Simulation summary

We ran DFT (r2SCAN) on Ti5Sn3As in P63/mcm and found that its energy above hull is 0.0 meV/atom, its cohesive energy is 4.59 eV/atom, its states at Fermi level is 0.51 per eV per atom, its unenhanced Sommerfeld coefficient is 10.71 mJ/(mol K²), its density is 6.81 g/cm³ and its formation energy with spin-orbit coupling is -0.587 eV/atom. We ran DFT (r2SCAN) on TiCuIn in P63/mmc and found that its energy above hull is 58 meV/atom, its cohesive energy is 3.81 eV/atom, its states at Fermi level is 0.71 per eV per atom, its unenhanced Sommerfeld coefficient is 5.04 mJ/(mol K²) and its density is 7.51 g/cm³. When Mn4Ni15Ga in P4/mmm is calculated with DFT (r2SCAN), the energy above hull is 1 meV/atom, the cohesive energy is 4.49 eV/atom, the states at Fermi level is 0.46 per eV per atom, the unenhanced Sommerfeld coefficient is 21.6 mJ/(mol K²) and the density is 8.71 g/cm³. We ran r2SCAN+rVV10 on ZnInSb in Pnma and found that its energy above hull is 134 meV/atom, its cohesive energy is 2.37 eV/atom, its states at Fermi level is 0.08 per eV per atom, its unenhanced Sommerfeld coefficient is 0.57 mJ/(mol K²), its density is 6.83 g/cm³ and its formation energy with spin-orbit coupling is 0.003 eV/atom. When Y3Ta2N6 in I4/mmm is calculated with DFT (r2SCAN), the energy above hull is 115 meV/atom, the cohesive energy is 6.78 eV/atom, the states at Fermi level is 0.11 per eV per atom, the unenhanced Sommerfeld coefficient is 2.8 mJ/(mol K²), the density is 7.84 g/cm³ and the formation energy with spin-orbit coupling is -1.594 eV/atom. When Ni2Pd6Pt in C2/m is calculated with DFT (r2SCAN), the energy above hull is 31 meV/atom, the cohesive energy is 4.41 eV/atom, the states at Fermi level is 0.90 per eV per atom, the unenhanced Sommerfeld coefficient is 19.08 mJ/(mol K²), the density is 12.36 g/cm³ and the formation energy with spin-orbit coupling is -0.011 eV/atom. We ran DFT (r2SCAN) on Ta5Al2Sn in Fmmm and found that its energy above hull is 31 meV/atom, its cohesive energy is 6.49 eV/atom, its states at Fermi level is 0.65 per eV per atom, its unenhanced Sommerfeld coefficient is 12.24 mJ/(mol K²), its density is 12.72 g/cm³ and its formation energy with spin-orbit coupling is -0.223 eV/atom. We ran DFT (r2SCAN) on KSr3PtO6 in R-3c and found that its energy above hull is 7 meV/atom, its cohesive energy is 4.78 eV/atom, its states at Fermi level is 0.37 per eV per atom, its unenhanced Sommerfeld coefficient is 9.7 mJ/(mol K²), its density is 6.03 g/cm³ and its formation energy with spin-orbit coupling is -2.165 eV/atom. When NbAs in Cmcm is calculated with DFT (r2SCAN), the energy above hull is 86 meV/atom, the cohesive energy is 5.36 eV/atom, the states at Fermi level is 0.41 per eV per atom, the unenhanced Sommerfeld coefficient is 1.96 mJ/(mol K²) and the density is 8.10 g/cm³. As measured, NbAs (I41md) has a Sommerfeld coefficient of 0.09 mJ/(mol K²) (below 7 K, by thermal relaxation calorimetry, on three single crystals together). As measured, NbAs (tetragonal, I41md) has a density of 7.93 g/cm³. We ran DFT (r2SCAN) on Y3Al4Si6 in P-3m1 and found that its energy above hull is 8 meV/atom, its cohesive energy is 4.67 eV/atom, its states at Fermi level is 0.30 per eV per atom, its unenhanced Sommerfeld coefficient is 9.1 mJ/(mol K²) and its density is 3.51 g/cm³. We ran r2SCAN+rVV10 on NiSnBi in R-3m and found that its energy above hull is 101 meV/atom, its cohesive energy is 3.70 eV/atom, its states at Fermi level is 0.32 per eV per atom, its unenhanced Sommerfeld coefficient is 2.28 mJ/(mol K²), its density is 9.38 g/cm³ and its formation energy with spin-orbit coupling is -0.045 eV/atom. When Bi2HgPuO8 in Cmmm is calculated with DFT (r2SCAN), the energy above hull is 86 meV/atom, the cohesive energy is 4.02 eV/atom, the states at Fermi level is 0.12 per eV per atom, the unenhanced Sommerfeld coefficient is 3.5 mJ/(mol K²), the density is 9.04 g/cm³ and the formation energy with spin-orbit coupling is -1.401 eV/atom.